Within r2SCAN, LiPd$_{6}$Bi (No. 123) is found to have an enthalpy of formation of -0.26 eV/atom.
Within r2SCAN, Fe2Co3 (I4/mmm) is found to have an enthalpy of formation of -0.18 eV/atom.
Within r2SCAN, K$_{2}$NaFeO$_{3}$ (No. 2) is found to have an enthalpy of formation of -1.64 eV/atom.
Sc$_{2}$InSe (No. 160) was studied in PET-OMAD-S (machine-learned potential), where its enthalpy of formation equals -1.02 eV/atom.
Within PBEsol, Ga$_{3}$B$_{2}$P$_{5}$ (No. 44) is found to have an enthalpy of formation of -0.27 eV/atom.
Within HSE06, Ba$_{2}$SrAs$_{2}$ (No. 164) is found to have an enthalpy of formation of -1.21 eV/atom.
When InTe (I4/mcm) is measured, the formation enthalpy is -71.2 kJ/mol (298.15 K, direct synthesis in a calorimetric bomb). Within r²SCAN+rVV10, InTe (Fm-3m) is found to have an enthalpy of formation of -0.39 eV/atom.
Cs$_{2}$OsO$_{2}$Cl$_{4}$ (No. 139) was studied in r²SCAN+rVV10, where its enthalpy of formation equals -1.58 eV/atom.
Cr5Se8 (C2/m) was studied in r2SCAN, where its enthalpy of formation equals -0.80 eV/atom.
HfCuGe (P-62m) was studied in r2SCAN, where its enthalpy of formation equals -0.46 eV/atom.
ScRhPd$_{2}$ (No. 123) was studied in r2SCAN, where its enthalpy of formation equals -0.73 eV/atom.
SrCa2Mg (P4mm) was studied in r2SCAN, where its enthalpy of formation equals -0.02 eV/atom.